HSE06+D3(BJ) predicts that C28H20N2O2S2 in No. 14 (1.5 GPa) has a calculated lowest direct band-gap energy E_dir of 1.895 eV.
B1WC gives MgHfN2 in No. 166 a calculated lowest direct band-gap energy E_dir of 3.531 eV.
DFT-HSE06 gives In4GaAlP6 in No. 156 a calculated lowest direct band-gap energy E_dir of 1.517 eV.
PBEsol0 predicts that La3CuSnSe7 in No. 173 (under biaxial strain of +1% in the (0001) plane) has a calculated lowest direct band-gap energy E_dir of 3.044 eV.
WC predicts that NaH in No. 194 has a calculated lowest direct band-gap energy E_dir of 3.894 eV.
DFT-HSE06 gives Y3O4At in No. 123 a calculated lowest direct band-gap energy E_dir of 3.155 eV and a median optical excitation energy of 8.426 eV.
r2SCAN+rVV10 predicts that Li2Si3O7 in No. 57 (uniaxial strain ∥ [100]: -0.8%) has a calculated lowest direct band-gap energy E_dir of 5.996 eV.
M06-2X predicts that YP5 in No. 11 (uniaxial ε_[100] = +3%, ε_⊥ = 0) has a calculated lowest direct band-gap energy E_dir of 3.458 eV.
r2SCAN+rVV10 gives a KBaHgSb(110) slab in No. 216 (14.4-Å-thick slab) a calculated lowest direct band-gap energy E_dir of 0.963 eV.
DSH predicts that LaFBr2 in No. 194 (uniaxial strain ∥ [11-20]: +0.75%) (remark: doubtful: the result may owe much to the strain of another method's geometry) has a calculated lowest direct band-gap energy E_dir of 6.441 eV.
PBE0 predicts that β-SeO2 ((001)-plane biaxial strain: +1.6%, cell clamped out of plane) has a calculated lowest direct band-gap energy E_dir of 5.966 eV.
DFT-HSE06 gives a HfFeGe(001) slab in No. 129 (6.2-Å-thick slab) a calculated lowest direct band-gap energy E_dir of 1.151 eV.
TPSSh gives Cd4HgTe5 in No. 160 a calculated lowest direct band-gap energy E_dir of 0.913 eV. Measurements on Cd4HgTe5 (alloy, F-43m) find a band gap of 1.05 eV (300 K, optical transmission).
HSE06+D3(BJ) gives Pt2S2SeTe in No. 11 a calculated lowest direct band-gap energy E_dir of 1.018 eV.
DFT-HSE06 gives a Cd2SnGeP4(100) slab in No. 82 (11.6-Å-thick slab) a calculated lowest direct band-gap energy E_dir of 1.523 eV.
DFT-HSE06 predicts that Pb5Te3SSe in No. 8 has a calculated lowest direct band-gap energy E_dir of 1.201 eV.
PBEsol+D3 predicts that the (100) surface of In4PAs3 in Pmn21 (10.7 Å film) has a calculated lowest direct band-gap energy E_dir of 0.702 eV.
RS-DDH predicts that CdHgS2 in I-42d has a calculated lowest direct band-gap energy E_dir of 1.153 eV.
TASK predicts that InBiO3 in No. 148 has a calculated lowest direct band-gap energy E_dir of 2.909 eV.
DFT (LDA) predicts that spinel Mg2GeO4 has a calculated lowest direct band-gap energy E_dir of 3.464 eV. In experiments on Mg2GeO4 (spinel, Fd-3m), the optical gap is 5.1 eV (film, spectroscopic ellipsometry).
evGW@r2SCAN predicts that CdHg3ZnS5 in R3m has a calculated lowest direct band-gap energy E_dir of 0.853 eV.
M06-SX predicts that MgZn2WO6 in No. 146 has a calculated lowest direct band-gap energy E_dir of 5.070 eV.
PBE0 gives Ba3Al2O6 in I4/mmm a calculated lowest direct band-gap energy E_dir of 3.778 eV.
MGGAC gives LaNbO4 in No. 88 a calculated lowest direct band-gap energy E_dir of 5.036 eV. When LaNbO4 (C2/c) is measured, the optical gap is 4.35 eV (from a fit that allows for excitons, at an unstated temperature, by diffuse reflectance, on a powder).